PBEsol+DMFT run on IrRu5Cr2 (I4/mmm) (remark: not the ground state) finished: electronic heat capacity coefficient γ = 26.576 mJ/(mol K²)
r2SCAN run on MnTiSi (P-62m) finished: energy above hull = 0.0 meV/atom, cohesive energy = 4.86 eV/atom, states at Fermi level = 0.44 per eV per atom, unenhanced Sommerfeld coefficient = 3.09 mJ/(mol K²), density = 5.08 g/cm³
r²SCAN+rVV10 run on Ta2CuF12 (P-1) finished: isochoric heat capacity (50 K) = 78 J/(mol K), isochoric heat capacity (100 K) = 166 J/(mol K), isochoric heat capacity (200 K) = 260 J/(mol K), isochoric heat capacity (298 K) = 304 J/(mol K), isochoric heat capacity (600 K) = 352 J/(mol K), isochoric heat capacity (1000 K) = 366 J/(mol K)
r2SCAN run on Sc3SiN2 (P63/mmc) finished: energy above hull = 98 meV/atom, cohesive energy = 6.03 eV/atom, states at Fermi level = 0.18 per eV per atom, unenhanced Sommerfeld coefficient = 2.46 mJ/(mol K²), density = 3.83 g/cm³
PBEsol+DMFT run on Sn2MoNb5 (P-4m2) finished: electronic heat capacity coefficient γ = 27.792 mJ/(mol K²)
r²SCAN+rVV10 run on glassy S-As-Ge (12 at.% As and 8 at.% Ge, balance S) (remark: a learned potential made the glass) finished: vibrational entropy at 300 K = 3.92 k_B per atom, zero-point energy = 41.7 meV/atom
r2SCAN run on hcp scandium (Sc) (P63/mmc) finished: mean linear thermal expansion coefficient at 300 K = 8.085 10⁻⁶/K, mean Grüneisen parameter at 300 K = 0.804, heat capacity at constant pressure at 300 K = 25.08 J/(mol K), entropy at 298.15 K = 34.30 J/(mol K); vs lab value: linear thermal expansion coefficient = 10.2 10⁻⁶/K (α, polycrystal, 298 K), Grüneisen parameter = 1.17, heat capacity = 25.5 J/(mol K) (hexagonal, 273 K), standard entropy = 34.64 J/(mol K) (hexagonal, 298.15 K)
r2SCAN run on AgPdYSi2 (I-4m2) finished: energy above hull = 22 meV/atom, cohesive energy = 4.78 eV/atom, states at Fermi level = 0.29 per eV per atom, unenhanced Sommerfeld coefficient = 3.45 mJ/(mol K²), density = 6.79 g/cm³
PET-OMAD-S (machine-learned potential) run on tetragonal PTO (PbTiO3) (P4mm) finished: mean linear thermal expansion coefficient at 300 K = 4.415 10⁻⁶/K, mean Grüneisen parameter at 300 K = 0.201, heat capacity at constant pressure at 300 K = 102.75 J/(mol K), entropy at 298.15 K = 126.80 J/(mol K); vs lab value: linear thermal expansion coefficient = -6.63 10⁻⁶/K (298 to 763 K, mean coefficient of the unit-cell volume), heat capacity = 104.4 J/(mol K) (298 K), standard entropy = 26.75 cal/(mol K) (distorted CaTiO3 type, 298 K)
PBEsol+DMFT run on Sc2NiAs (Amm2), (010) surface, 5.5 Å film finished: electronic heat capacity coefficient γ = 14.508 mJ/(mol K²)
r2SCAN run on CuSn with Au substituted for 2 of the 10 Cu atoms and Pb for 5 of the 10 Sn atoms (remark: it fails the test of stability) finished: volume change on forming from the elements = -2.11 %, heat of formation = 0.00920 eV/atom, energy above competing phases = 0.065 eV/atom
r2SCAN run on ordered Mg0.5Cd0.5S (Cm) finished: isochoric heat capacity (50 K) = 12.8 J/(mol K), isochoric heat capacity (100 K) = 25.8 J/(mol K), isochoric heat capacity (200 K) = 40.2 J/(mol K), isochoric heat capacity (298 K) = 45.0 J/(mol K), isochoric heat capacity (600 K) = 48.6 J/(mol K), isochoric heat capacity (1000 K) = 49.4 J/(mol K)
r2SCAN run on AlPt2Ba2 (C2/c) finished: energy above hull = 51 meV/atom, cohesive energy = 4.66 eV/atom, states at Fermi level = 0.25 per eV per atom, unenhanced Sommerfeld coefficient = 2.90 mJ/(mol K²), density = 8.77 g/cm³, formation energy with spin-orbit coupling = -0.827 eV/atom
r²SCAN+rVV10 run on glassy titanium tantalum bismuth oxide (Ta/(Ti+Ta+Bi) = 0.25, Bi/(Ti+Ta+Bi) = 0.19) (remark: a learned potential made the glass) finished: vibrational entropy at 300 K = 2.42 k_B per atom, zero-point energy = 69.9 meV/atom
r2SCAN run on calcium fluoride (CaF2) (Fm-3m), starting from the Immm structure finished: lowest optical phonon at the zone centre (negative if imaginary) = 272.7 cm⁻¹, mean linear thermal expansion coefficient at 300 K = 16.42 10⁻⁶/K, mean Grüneisen parameter at 300 K = 1.683, heat capacity at constant pressure at 300 K = 66.63 J/(mol K), entropy at 298.15 K = 66.51 J/(mol K); vs lab value: linear thermal expansion coefficient = 19.5 10⁻⁶/K, Grüneisen parameter = 1.83 (298 K), heat capacity = 67.03 J/(mol K) (fluorite, 298 K), standard entropy = 68.87 J/(mol K) (fluorite, 298 K)
r²SCAN+rVV10 run on ThCs2Cl6 (P-3m1) finished: vibrational entropy (50 K) = 91.8 J/(mol K), vibrational entropy (100 K) = 195.3 J/(mol K), vibrational entropy (200 K) = 328.5 J/(mol K), vibrational entropy (298 K) = 413.1 J/(mol K), vibrational entropy (600 K) = 567.0 J/(mol K), vibrational entropy (1000 K) = 680.4 J/(mol K)
r2SCAN run on CoDyGe (Pnma) finished: energy above hull = 17 meV/atom, states at Fermi level = 0.45 per eV per atom, unenhanced Sommerfeld coefficient = 3.18 mJ/(mol K²), density = 9.22 g/cm³, net moment without 4f moments = 0.00 μB per formula unit
r2SCAN run on AlZr4 (I4/m) finished: energy above hull = 73 meV/atom, cohesive energy = 5.44 eV/atom, states at Fermi level = 1.19 per eV per atom, unenhanced Sommerfeld coefficient = 14.05 mJ/(mol K²), density = 6.00 g/cm³
r²SCAN+rVV10 run on glassy titanium niobium oxide (Ti0.8Nb0.2O2.1) (remark: a learned potential made the glass) finished: vibrational entropy at 300 K = 2.10 k_B per atom, zero-point energy = 73.9 meV/atom
PBEsol+DMFT run on TaRh3 (P63/mmc), (0001) surface, 11.0 Å film finished: electronic heat capacity coefficient γ = 17.372 mJ/(mol K²)
r2SCAN run on Ga2PtHf2 (P4/mbm) finished: energy above hull = 28 meV/atom, cohesive energy = 5.66 eV/atom, states at Fermi level = 0.31 per eV per atom, unenhanced Sommerfeld coefficient = 3.65 mJ/(mol K²), density = 13.24 g/cm³, formation energy with spin-orbit coupling = -0.838 eV/atom
r2SCAN run on Y2CaO4 (Fd-3m) finished: isochoric heat capacity (50 K) = 17.5 J/(mol K), isochoric heat capacity (100 K) = 56.7 J/(mol K), isochoric heat capacity (200 K) = 116.9 J/(mol K), isochoric heat capacity (298 K) = 142.8 J/(mol K), isochoric heat capacity (600 K) = 165.9 J/(mol K), isochoric heat capacity (1000 K) = 171.5 J/(mol K)
a learned potential, harmonic, on a structure that the potential relaxed and DFT didn't run on Nb2Ge (Fddd) finished: ratio of the lowest phonon gap's upper edge to its lower (1 if there is no gap) by a learned potential = 1, zero-point energy by a learned potential = 34.6 meV per atom, vibrational entropy at 298 K by a learned potential = 91.2 J/(mol K)
r²SCAN+rVV10 run on tetraindium tritelluride (In4Te3) (Pnnm) finished: vibrational entropy (50 K) = 79.1 J/(mol K), vibrational entropy (100 K) = 168.0 J/(mol K), vibrational entropy (200 K) = 278.6 J/(mol K), vibrational entropy (298 K) = 346.5 J/(mol K), vibrational entropy (600 K) = 466.9 J/(mol K), vibrational entropy (1000 K) = 555.8 J/(mol K)
r²SCAN+rVV10 run on SnMgBa2S5 (Cmc21) finished: vibrational entropy (50 K) = 40.5 J/(mol K), vibrational entropy (100 K) = 111.6 J/(mol K), vibrational entropy (200 K) = 226.8 J/(mol K), vibrational entropy (298 K) = 306.9 J/(mol K), vibrational entropy (600 K) = 457.2 J/(mol K), vibrational entropy (1000 K) = 570.6 J/(mol K)
r²SCAN, harmonic run on BeHg3S4 (I-42m), element: Hg finished: ratio of the lowest phonon gap's upper edge to its lower (1 if there is no gap) by r2SCAN = 1.73, zero-point energy by r2SCAN = 37.6 meV per atom, vibrational entropy at 298 K by r2SCAN = 295.2 J/(mol K), mean frequency of Hg's vibrations by r2SCAN = 56 cm⁻¹, mean force constant of Hg by r2SCAN = 68 N/m, root-mean-square displacement of Hg along one axis at 0 K by r2SCAN = 0.0463 Å
PBEsol+DMFT run on D022 vanadium trialuminide (VAl3), (110) in-plane biaxial strain of +1% finished: electronic heat capacity coefficient γ = 3.144 mJ/(mol K²)
r2SCAN run on MnLaC2 (Amm2) finished: energy above hull = 4 meV/atom, cohesive energy = 5.89 eV/atom, states at Fermi level = 0.23 per eV per atom, unenhanced Sommerfeld coefficient = 2.16 mJ/(mol K²), density = 6.18 g/cm³
r2SCAN run on Co2Sc (P63/mmc) finished: energy above hull = 0.0 meV/atom, cohesive energy = 4.76 eV/atom, states at Fermi level = 0.83 per eV per atom, unenhanced Sommerfeld coefficient = 5.91 mJ/(mol K²), density = 6.55 g/cm³; vs lab value: Co2Sc (MgCu2 type, Fd-3m): Sommerfeld coefficient = 24.39 mJ/(mol K²)
r2SCAN run on BaSr4InAl5 (P-6m2) finished: energy above hull = 17 meV/atom, cohesive energy = 3.02 eV/atom, states at Fermi level = 0.59 per eV per atom, unenhanced Sommerfeld coefficient = 15.4 mJ/(mol K²), density = 3.69 g/cm³
PBEsol+DMFT run on Ni3Pt3Co (Cm) finished: electronic heat capacity coefficient γ = 99.40 mJ/(mol K²)
harmonic phonons in HSE06 (as a correction to r²SCAN's, with PBEsol+U's Born charges) run on LiMgFeO3 (Imm2) finished: vibrational entropy at 298 K by HSE06 = 92.4 J/(mol K), harmonic heat capacity at 298 K by HSE06 = 113.4 J/(mol K), ratio of the lowest phonon gap's upper edge to its lower (1 if there is no gap) by HSE06 = 1, highest phonon at Γ without the LO shift by HSE06 = 573 cm⁻¹, most imaginary phonon (negative, or 0 if there is none) by HSE06 = 0 cm⁻¹, lowest optical phonon at Γ (negative if imaginary) by HSE06 = 208 cm⁻¹